Computed values

VRuCoSi3 (R3m), +1% biaxial strain in the (0001) plane by SevenNet-0 (machine-learned potential) => E_strained − E_unstrained 0.409 meV atom⁻¹, mean in-plane stress (negative in compression) 0.304 GPa
Ca6SnO8 (Fm-3m), mobile electrons by HSE06 + SOC => Seebeck coefficient S at T = 600 K and doping concentration 1e+18 cm⁻³ -469 uV/K, Seebeck coefficient S at T = 600 K and doping concentration 1e+19 cm⁻³ -274 uV/K, Seebeck coefficient S at T = 600 K and doping concentration 1e+20 cm⁻³ -107 uV/K
Ni4Mo4O17(O2) (P1) by r2SCAN+U => net magnetic moment μ 0.0 Bohr magnetons per atom
copper cadmium germanium selenide (Pc), mobile electrons by HSE06 + SOC => Seebeck coefficient S at T = 900 K and doping concentration 1e+18 cm⁻³ -370 uV/K, Seebeck coefficient S at T = 900 K and doping concentration 1e+19 cm⁻³ -196 uV/K, Seebeck coefficient S at T = 900 K and doping concentration 1e+20 cm⁻³ -110 uV/K
CaF2-type NiSi2(111) on TiO2(100) (P42/mnm), lattice match 4 by r2SCAN+rVV10 with HSE06 band edges (remark: this method failed a lab check: a barrier's change between two metals on one substrate) => Schottky barrier height for electrons 0.464 eV, Schottky barrier height for holes 2.91 eV
MgRhCuSn (F-43m) by DFT (r2SCAN) => length of lattice vector a 6.308 angstrom, D_calc 8.190 g/cm³, ⟨dNN⟩ 2.731 angstrom, shortest interatomic distance d_min 2.731 angstrom
Li2PtAu5 (I4/mmm) by DFT (r2SCAN) => principal component of the electric field gradient at the lithium site -0.06 ×10²¹ V/m², abs(CQ) for Li 0.061 MHz, position of the highest-frequency peak in the lithium NQR spectrum 0.030 MHz
C14H16N2O3S (Pc) by r2SCAN+rVV10 => CB effective mass me* at 18° from the a* direction 3.1 m_e, effective mass mn* for electrons 18° away from the c axis 22 m_e, electron effective mass along b 40 m_e
antifluorite dimagnesium stannide (Fm-3m), on the r2SCAN structure by r2SCAN with independent particles and G0W0's gap, where absorption reaches 1 per μm (remark: by direct transitions alone, 1.68 eV above the indirect gap) => computed optical band gap energy 2.12 eV; vs lab value: band gap 0.33 eV (0 K, indirect)
AcWO4F (C2/m) by r2SCAN shifted to the HSE06 gap => direct optical absorption onset E_onset at 1 μm⁻¹ 6.42 eV, computed E_onset − Eg 0.24 eV, direct optical absorption onset E_onset at 10 μm⁻¹ 6.68 eV, direct absorption coefficient at 589 nm 0.00 per μm, ideal solar cell efficiency for a 0.5 μm thick absorber with direct absorption only 0.0 %
Na4LiIO6 (C2/m) by r2SCAN shifted to the HSE06 gap => direct optical absorption onset E_onset at 1 μm⁻¹ 4.83 eV, computed E_onset − Eg 0.69 eV, direct optical absorption onset E_onset at 10 μm⁻¹ 5.51 eV, direct absorption coefficient at 589 nm 0.00 per μm, ideal solar cell efficiency for a 0.5 μm thick absorber with direct absorption only 0.0 %
palladium diarsenide (Pa-3), mobile electrons by HSE06 + SOC => Seebeck coefficient S at T = 300 K and doping concentration 1e+18 cm⁻³ 14 uV/K, Seebeck coefficient S at T = 300 K and doping concentration 1e+19 cm⁻³ 14 uV/K, Seebeck coefficient S at T = 300 K and doping concentration 1e+20 cm⁻³ 10 uV/K, Seebeck coefficient S at T = 300 K and doping concentration 1e+21 cm⁻³ -30 uV/K
zinc-blende gallium(III) nitride (F-43m), N 1s XPS peak by hybrid DFT (HSE06) => binding energy with respect to the top of the valence band 394.70 eV
grossite CaAl4O7(100) on tetragonal InGaP2(001) [zincblende (100)] by r2SCAN+rVV10 => work per unit area to separate the interface into two free surfaces 0.83 J/m^2, shortest interatomic distance across the interface 2.11 angstrom, interfacial dipole -1.15 eV
cubic HgF2(110) on tetragonal CuInS2(110) by r2SCAN+rVV10 => work per unit area to separate the interface into two free surfaces 1.44 J/m^2, shortest interatomic distance across the interface 2.04 angstrom
ordered SnS0.4Se1.6 (C2/m), 2D sheet, 2 layers by r2SCAN+D3(BJ) => energy of cleavage 0.3 J/m^2
cubic scandium(III) oxide (Ia-3) by r2SCAN+D3 => isotropic modulus of rigidity 87.5 GPa, Young's modulus (isotropic average) 227 GPa, polycrystalline Poisson's ratio ν 0.296, elastic stiffness constant C11 291 GPa, elastic stiffness constant C12 133 GPa, elastic stiffness constant C13 133 GPa; vs lab value: shear modulus 90.52 GPa (sonic resonance), Young's modulus 200 GPa (cubic), Poisson's ratio 0.288 (polycrystal, 99.8% dense, ultrasonic pulse-echo)
face-centered cubic Pt(110) on pyroxene-type BiGaO3(001), lattice match 2 by r2SCAN+rVV10 with HSE06 band edges (remark: this method failed a lab check: a barrier's change between two metals on one substrate) => Schottky barrier height for electrons 1.68 eV, Schottky barrier height for holes 1.26 eV
GaAl2BAs4 (R3m) by hybrid DFT (HSE06) => CBM effective mass 0.13 m_e
KNa2Ag2Br5 (C2/m) by r2SCAN + SOC => VB spin splitting 0.00 meV, linear-in-k valence-band spin-splitting parameter 0.00 eV Å, spin splitting of the conduction band 0.00 meV, spin-splitting coefficient αCB 0.00 eV Å
KMgVO4 (R-3) by DFT (r2SCAN) => abs(CQ) for Mg 0.075 MHz, position of the highest-frequency peak in the magnesium NQR spectrum 0.023 MHz, principal component of the electric field gradient at the vanadium site -0.88 ×10²¹ V/m², ηQ(V) 0.00, abs(CQ) for V 1.11 MHz, position of the highest-frequency peak in the vanadium NQR spectrum 0.237 MHz
La2CuAu3Sb4 (P-4m2) by PET-MAD-S 1.6 (machine-learned potential) => formation energy per atom -0.6 eV/atom
NaBaLaBr6 (P3), -0.5% biaxial strain in the (0001) plane by r2SCAN+D4 (remark: doubtful) => hole conductivity effective mass (directional harmonic mean) 1.875 m_e
ordered AgIn0.5Ga0.5Te2 (I-4) by hybrid DFT (HSE06) => computed electronic band gap 1.1 eV; vs lab value: AgIn0.5Ga0.5Te2 (alloy, I-42d): band gap 1.12 eV (film, 295 K, optical absorption edge)
Sr6Ag3Fe5O10Se4 (C222) by DFT (r2SCAN) => number of electrons in occupied 4p states per Se atom 5.1, occupied Se 4p band centre relative to EF -3.85 eV
Ta5W (C2/m) by DFT (r2SCAN) => bulk modulus B 216 GPa
Sr2Ag4Zn3Sn (P-4m2) by DFT (r2SCAN) => CIE 1976 lightness 91, CIELAB a* -1, b* (CIELAB color) 4, CIELAB chroma C* 4
Hf4FeSi (P4/mcc) by DFT (r2SCAN) => dNN(Fe–Fe) 2.59 angstrom, dNN(Si–Si) 2.59 angstrom, shortest Hf–Fe bond length 2.75 angstrom
Fe2P-type barium diiodide, mobile electrons by r2SCAN + SOC => maximum power factor divided by relaxation time at 300 K 3.0 ×10¹⁰ W/(m K² s), maximum power factor divided by relaxation time at 600 K 8.3 ×10¹⁰ W/(m K² s), maximum power factor divided by relaxation time at 900 K 15 ×10¹⁰ W/(m K² s)
CuOsF6 (P-1) by r2SCAN+U => net magnetic moment μ 0.0 Bohr magnetons per atom
MnPdZn (P4/mmm) by DFT (r2SCAN) => maximum local magnetic moment 4.03 μB, magnetization 0.00 T, modulus of the electron spin polarization P(EF) 0.00 %, energy by which FM order is favored over the best competing order -21 meV per magnetic atom
Ti3Ni (Pm-3n) by DFT (r2SCAN) => bulk modulus B 139 GPa